Computed values

r2SCAN+rVV10 predicts that In₄As₃Te (I4̄2m) has an optical reflectivity R at 450 nm of 36 %, an optical reflectivity R at 550 nm of 31 %, an optical reflectivity R at 633 nm of 24 % and an optical reflectivity R at 650 nm of 23 %.
r2SCAN+rVV10 gives P-4m2 AlInP2(100) [zincblende (110)] on P-4m2 AlGaAs2(100) [zincblende (110)] (remark: not checked against measurements) a barrier height for holes going from AlInP₂ to AlGaAs₂ of -0.36 eV and a barrier height for electrons going from AlGaAs₂ to AlInP₂ of 0.07 eV.
DFT (LDA) predicts that PbSnSSe (P2/m) has an atomic volume of 25.1 Å³ per atom.
r2SCAN+rVV10 gives Ba4PdCu (P2/m) a net magnetization of 0.09 μB/atom.
r2SCAN+U gives Rb₂Mn(SO₄)F₃ (P2₁/c) a Bader volume averaged over Rb sites of 26.6 Å³, a Bader volume averaged over Mn sites of 7.7 Å³, a Bader volume averaged over S sites of 3.6 Å³, a Bader volume averaged over O sites of 17.0 Å³ and a Bader volume averaged over F sites of 15.4 Å³.
DFT (r2SCAN) predicts that Mg₄Au₃Sn (R3̄m) has an electronic DOS at the Fermi energy of 0.28 per eV per atom.
r2SCAN+rVV10 and r2SCAN gives zinc indium telluride (ZnIn₂Te₄) (I4̄2m) (remark: signs depend on the cell's orientation) a piezoelectric charge constant (d14) of -5.8 pC/N and a piezoelectric charge constant (d36) of -7.2 pC/N.
PET-OMAD-S (machine-learned potential) predicts that indium (In) (Pa3̄) has an atomic volume of 26.1 Å³ per atom. In the lab, In (I4/mmm) shows a volume of 25.49 Å³/atom (diffraction).
DFT (r2SCAN) predicts that Ba₂SrSeO₆ (Fm3̄m) has a strongest IR peak position of 446 cm^-1, an integrated molar absorption coefficient of the strongest IR band of 3323 km/mol, an infrared intensity sum of 7155 km/mol and a highest infrared-active longitudinal optical mode frequency of 689 cm^-1.
TM gives Fe₃CoPt₂Ni₂ (Pmmm) a computed bandgap energy of 0.00 eV.
DFT (r2SCAN) predicts that Sc₅BiSb₄ (C2/m) has a net magnetization of 0.00 μB/atom.
DFT (r2SCAN) predicts that RbPu(SO₄)₂ (P2/c) has an energy above the convex hull of 0.0 meV atom⁻¹, a cohesive energy per atom of 4.89 eV atom⁻¹, a theoretical density of 4.66 g/cm3 and a formation energy per atom including spin-orbit coupling of -2.162 eV atom⁻¹.
DFT (r2SCAN) predicts that rubidium lanthanum tungstate (RbLaW₂O₈) (C2/m) has a cv at 298 K of 0.318 J/(g K).
r2SCAN+D3(BJ) predicts that 1T-Sc₂CCl₂ (P3̄m1) has a computed Eg^dir of 1.423 eV.
r2SCAN+rVV10 gives ordered SnTe₀.₂₅S₀.₇₅ (Pm) (temp. 300 K) a phonon thermal conductivity of 1.2 W/(m·K), a κL (isotopically pure) of 1.3 W/(m·K), a phonon thermal conductivity κph in grains of size 100 nm of 1.0 W/(m·K), a lattice contribution to the thermal diffusivity of 0.84 mm²/s, a CV/V of 1.48 MJ/(m³ K) and a heat-capacity-weighted anharmonic phonon linewidth as a percentage of frequency of 2.8.
DFT (r2SCAN) gives amorphous Ni–W–Si–N (60 at.% Ni, 9 at.% W, 9 at.% Si and 22 at.% N) (remark: a learned potential made the glass) a mass per unit volume of 8.63 g/cm3.